Computed values

Formula & Space group & Case & Method & Remark & Result & measured \\
\hline
TiTaVC$_2$ & R3m & - & PBEsol & - & lowest optical phonon at the zone centre (negative if imaginary) 111.6 cm⁻¹ & - \\
Au$_3$In$_3$P$_4$ & R3m & - & r2SCAN+rVV10 & - & net magnetic moment 0.00 μB/atom & - \\
EuAg4Sb2 & R-3m & - & r2SCAN & - & volume 22.8 Å³/atom & volume = 22.72 Å³/atom (295 K, diffraction) \\
Hf$_2$In$_5$ & P4/mbm & - & r2SCAN & - & density 9.52 g/cm³; energy above competing phases -53 meV/atom; cohesive energy 3.78 eV/atom; states at Fermi level 0.47 per eV per atom & - \\
UNpSe$_5$ & P4$_2$mc & - & r2SCAN+rVV10 & - & density 8.95 g/cm³; energy above competing phases -6 meV/atom; cohesive energy 4.89 eV/atom; states at Fermi level 0.35 per eV per atom & - \\
NiV$_3$S$_6$ & P1 & - & r2SCAN & metallic, and in good metals electrons carry most of the heat & Debye mean of the sound speeds 3.74 km/s; highest sound speed in any direction 6.35 km/s; lowest sound speed in any direction 3.02 km/s; acoustic impedance of a polycrystal 22.8 MRayl; least lattice thermal conductivity at 300 K by Cahill's model 0.94 W/(m K) & - \\
Mn$_3$Pb$_2$ & Ibam & - & r2SCAN & - & formation energy 0.23 eV/atom & - \\
TlLaOSe & P2$_1$/m & - & r2SCAN & - & density 6.83 g/cm³; energy above competing phases 137 meV/atom; cohesive energy 5.00 eV/atom & - \\
AgRhP2Se6 & P-31c & start: r²SCAN & GW (G0W0@r2SCAN) & - & calculated band gap 1.39 eV & - \\
Heusler LiPd2Ge & Fm-3m & - & r2SCAN & - & share of sunlight that a flat surface absorbs 29 %; plasmonic quality −ε1/ε2 at 633 nm 1.27; reflectance at 633 nm 66 %; transmittance of daylight through a film 10 nm thick 56 %; contrast of the reflectance between polarisations at 633 nm 0 points; ratio of the second-greatest to the greatest of the three principal plasma energies 1 & - \\
B2 MgAu & Pm-3m & - & PBE & - & formation energy -0.61 eV/atom & - \\
LiCo$_2$O$_4$ & P2/m & - & r2SCAN+U & - & largest atomic moment 1.02 μB; magnetisation 0.00 T; lead of parallel spins over the best other order -19 meV per magnetic atom & - \\
Ag$_2$SiP$_2$ & I$\bar{4}$2d & - & HSE06 & - & calculated least direct gap 0.70 eV; density 5.52 g/cm³; energy above competing phases -33 meV/atom & - \\
24R-SiC & R3m & - & PBE & - & formation energy -0.20 eV/atom & SiC (cubic, beta, F-43m): formation enthalpy = -65.3 kJ/mol (298.15 K) \\
MgPdCd & P4/nmm & wavelength: 800, thickness: 10 & PBEsol, from the optical spectrum & - & plasma energy of the free electrons 6.32 eV & - \\
BaIrP & P213 & - & PBEsol & - & product of λ and the phonons' mean square energy 206 meV²; logarithmic mean energy of the phonons that couple 16.6 meV & - \\
LiScMg$_2$Sn$_2$ & Fdd2 & - & r2SCAN & - & density 3.65 g/cm³; energy above competing phases 72 meV/atom; cohesive energy 2.97 eV/atom & - \\
Rb$_3$ScP$_2$ & Ibam & - & r2SCAN & - & density 2.88 g/cm³; energy above competing phases -42 meV/atom; cohesive energy 2.97 eV/atom & - \\
K2S & Fm-3m & at 6 GPa & PBEsol & - & calculated smallest direct gap 3.340 eV & - \\
Ba3SrAl8 & P4mm & - & a learned potential, which relaxed it where DFT didn't & - & volume, as a learned potential alone relaxes it 27.81 Å³ per atom; formation energy, as a learned potential alone relaxes it -0.290 eV per atom; energy above rivals, as a learned potential alone relaxes it 20 meV per atom & - \\
NbV$_3$Fe$_4$Sb$_4$ & P$\bar{4}$3m & - & LDA & doubtful: it includes the strain energy of another functional's geometry & energy of mixing from NbFeSb and VFeSb in the F-43m structure 11.48 meV/atom & - \\
KF & Fm$\bar{3}$m & - & r2SCAN & - & calculated band gap 6.93 eV & band gap = 11.0 eV \\
Ga$_2$Al$_2$PAs$_3$ & Cm & - & r2SCAN & - & mean electron effective mass 0.10 m_e & - \\
beta-ZrNCl & - & pressurized to 1.5 GPa & PBE+D3(BJ) & - & calculated smallest direct gap 2.157 eV & ZrNCl (R-3m) at ambient pressure: smallest direct gap = 3.4 eV (at an unstated temperature, by optical absorption) \\